tetragonal Cu5AgNi2 (space group I4/mmm) by r²SCAN → near-Fermi-level density of states (DOS, window half-width ≈ 0.2 eV) 0.536 states/eV per atom, Voigt–Reuss–Hill shear modulus 55.02 GPa, VRH Young's modulus 148.6 GPa, elastic stiffness c11 210.3 GPa, elastic stiffness c12 132.9 GPa, elastic stiffness c13 151.7 GPa
orthorhombic Mn2Pt6Ni (space group Fmmm) by r²SCAN (remark: not the ground state) → near-Fermi-level density of states (DOS, window half-width ≈ 0.2 eV) 0.711 states/eV per atom, spin polarization near E_F 8.46 %, largest atomic spin magnetic moment 3.987 Bohr magnetons
tetragonal Au3Cd (space group I4/mmm), uniaxially strained by +1% along [110] by PBEsol → near-Fermi-level density of states (DOS, window half-width ≈ 0.2 eV) 0.289 states/eV per atom, ⟨v_F⟩ 12.99 10⁵ m/s, strain energy E_s 0.515 meV per atom, uniaxial normal stress (compression negative) 0.801 GPa
tetragonal Sc2Al (space group I4/mmm) by HSE06 → near-Fermi-level density of states (DOS, window half-width ≈ 0.2 eV) 0.732 states/eV per atom, ⟨v_F⟩ 3.623 10⁵ m/s
tetragonal Sc5Ir4Pd (space group P4/mmm), (110) surface, 4.5 Å thin film by LDA (remark: doubtful) → near-Fermi-level density of states (DOS, window half-width ≈ 0.2 eV) 0.574 states/eV per atom
orthorhombic ordered In1.5Ga0.5PBi (space group Amm2), constrained to the In3GaP2Sb2 lattice by r²SCAN+D4 → near-Fermi-level density of states (DOS, window half-width ≈ 0.2 eV) 0.042 states/eV per atom
NiAgCu6 (space group P2/m), at 2.5 GPa by HSE06 → near-Fermi-level density of states (DOS, window half-width ≈ 0.2 eV) 0.236 states/eV per atom
PtRhCu2 (space group Cmmm), on the lattice of PtAgCu2 by HSE06 → near-Fermi-level density of states (DOS, window half-width ≈ 0.2 eV) 0.527 states/eV per atom, spin polarization near E_F -50.19 %, largest atomic spin magnetic moment 1.212 Bohr magnetons
Ti2B (space group R-3m) by SOGGA → near-Fermi-level density of states (DOS, window half-width ≈ 0.2 eV) 0.897 states/eV per atom, ⟨v_F⟩ 2.410 10⁵ m/s
Cr3Si-type Mo3Al by LDA+SOC → near-Fermi-level density of states (DOS, window half-width ≈ 0.2 eV) 0.447 states/eV per atom
H-phase Ti2AlC by optB86b-vdW → near-Fermi-level density of states (DOS, window half-width ≈ 0.2 eV) 0.351 states/eV per atom
Ta3In (space group P4/mmm), +2.4% biaxial strain in the (100) plane by HSE06 → near-Fermi-level density of states (DOS, window half-width ≈ 0.2 eV) 0.441 states/eV per atom, ⟨v_F⟩ 4.305 10⁵ m/s, strain energy E_s 15.27 meV per atom, ⟨σ_∥⟩ (tension positive) 5.457 GPa
Zr2Ni7 (space group C2/m), (001) surface, 17.9 Å film by r²SCAN → near-Fermi-level density of states (DOS, window half-width ≈ 0.2 eV) 0.948 states/eV per atom
InAl3As3N (space group Pm) by TASK → near-Fermi-level density of states (DOS, window half-width ≈ 0.2 eV) 0.032 states/eV per atom
tetragonal Ti5RuFe4 (space group P4/mmm), uniaxially strained by +2.4% along [110] by HSE06 → near-Fermi-level density of states (DOS, window half-width ≈ 0.2 eV) 0.114 states/eV per atom
tetragonal Ti2ReIr2CoAl2 (space group P-4m2) by PBEsol → near-Fermi-level density of states (DOS, window half-width ≈ 0.2 eV) 0.300 states/eV per atom, spin polarization near E_F 18.82 %, Voigt–Reuss–Hill shear modulus 119.5 GPa, VRH Young's modulus 306.6 GPa, elastic stiffness c11 406.2 GPa, elastic stiffness c12 130.6 GPa
cubic ScHfMo4 (space group F-43m) by vdW-DF → near-Fermi-level density of states (DOS, window half-width ≈ 0.2 eV) 0.743 states/eV per atom
trigonal ReFePd (space group P3m1), constrained to the ReFeNi lattice by r²SCAN → near-Fermi-level density of states (DOS, window half-width ≈ 0.2 eV) 0.875 states/eV per atom, ⟨v_F⟩ 4.126 10⁵ m/s
ZnMn2CrO6 (space group R3) by PBEsol → near-Fermi-level density of states (DOS, window half-width ≈ 0.2 eV) 0.269 states/eV per atom, spin polarization near E_F 92.51 %, largest atomic spin magnetic moment 3.118 Bohr magnetons
trigonal HfTi2Cu3 (space group P-3m1), constrained to the HfTi2Zn3 lattice by r²SCAN → near-Fermi-level density of states (DOS, window half-width ≈ 0.2 eV) 0.635 states/eV per atom, spin polarization near E_F 6.74 %, largest atomic spin magnetic moment 0.957 Bohr magnetons
Hf2Ta2C3 (space group C2/m) by rev-vdW-DF2 → near-Fermi-level density of states (DOS, window half-width ≈ 0.2 eV) 0.284 states/eV per atom
hexagonal YCuIn (space group P63/mmc), constrained to the ScCuIn lattice by vdW-DF-C09 → near-Fermi-level density of states (DOS, window half-width ≈ 0.2 eV) 0.611 states/eV per atom
GeSn9 (space group R3m), +3% biaxial strain in the (0001) plane by SCAN → near-Fermi-level density of states (DOS, window half-width ≈ 0.2 eV) 0.112 states/eV per atom
D03 Fe3Ge by WC → near-Fermi-level density of states (DOS, window half-width ≈ 0.2 eV) 0.839 states/eV per atom, ⟨v_F⟩ 3.345 10⁵ m/s, spin polarization near E_F -26.53 %, largest atomic spin magnetic moment 2.528 Bohr magnetons [observed: Fe3Ge (Pm-3m): ordered moment = 2.2 μB (for Fe, magnetization and Mossbauer spectroscopy)]